First-principles data

crystal	symmetry	case	theory	remark	result	experiment
SiC (silicon carbide)	P4_2/mnm	-	GAM	-	atomic volume 10.6 Å^3/atom	SiC (R3m): volume = 10.33 Å³/atom (diffraction)
O6SbTiYb	P312	-	DFT-r2SCAN	-	n(Yb 5d) per atom summed over filled states 1.0; Yb 5d-band center vs. VBM (occupied states) -2.79 eV; n(Yb 4f) per atom summed over filled states 13; Yb 4f-band center vs. VBM (occupied states) -1.21 eV; n(Ti 3d) per atom summed over filled states 1.9; Ti 3d-band center vs. VBM (occupied states) -2.97 eV	-
AuF2O6S2	P-1	-	r2SCAN+rVV10	-	elastic stiffness constant C44 14.2 GPa; elastic stiffness constant C55 7.2 GPa; elastic stiffness constant C66 9.1 GPa; elastic stiffness constant C14 6.0 GPa; elastic stiffness constant C15 1.9 GPa; elastic stiffness constant C16 -0.7 GPa	-
BaLaGa3O7	Cmm2	-	an estimate of Ce³⁺'s light (PBEsol ΔSCF and a learned potential's force constants, scaled to measurement)	-	estimated E_em (Ce³⁺, 5d→4f) 3.36 eV	-
C24H36N2O6S2	P-1	-	r2SCAN+rVV10	-	absolute value of eQV_zz/h at the sulfur nucleus 0.940 MHz; highest zero-field quadrupole resonance frequency of the S nuclei 0.475 MHz	-
P63/mmc MoTe2(0001) on R-3c TeO3(0001)	-	-	r2SCAN+rVV10	-	work per unit area to separate the interface into two free surfaces 0.830 J m⁻²; minimum distance across the interface d_min 1.87 Å; interface dipole -2.23 eV	-
AlY2Zn5	Cmcm	-	DFT-r2SCAN	-	Y 4d partial density of states at the Fermi level per eV per Y atom 1.07; Zn 3d partial density of states at the Fermi level per eV per Zn atom 0.011; Al 3p partial density of states at the Fermi level per eV per Al atom 0.59	-
Ge(SO4)2	C2/c	electrons	r2SCAN + SOC	-	Seebeck coefficient S at T = 300 K and doping concentration 1e+18 cm⁻³ -509 μV/K; Seebeck coefficient S at T = 300 K and doping concentration 1e+19 cm⁻³ -313 μV/K; Seebeck coefficient S at T = 300 K and doping concentration 1e+20 cm⁻³ -139 μV/K; Seebeck coefficient S at T = 300 K and doping concentration 1e+21 cm⁻³ -49 μV/K	-
Au4PtY5	P4/mmm	-	DFT-r2SCAN	-	N(E_F) 0.54 per eV per atom	-
melt-quenched amorphous tantalum bismuth oxide (Bi/(Ta+Bi) = 0.39)	-	-	r2SCAN+rVV10	a learned potential made the glass	specific heat capacity in the harmonic approximation at 500 K 0.308 kJ/(kg K); specific heat capacity in the harmonic approximation at 600 K 0.318 kJ/(kg K)	-
C22H14O3	Cc	-	r2SCAN+rVV10	-	energy above the convex hull 271 meV/atom; cohesive energy 5.45 eV/atom; volumetric mass density 1.45 g/cm³	-
CuInSeS	Cc	S on Se's site, in the growth that favours it most	r2SCAN with HSE06 band edges	-	formation energy (E_F = E_g/2) 0.05 eV	-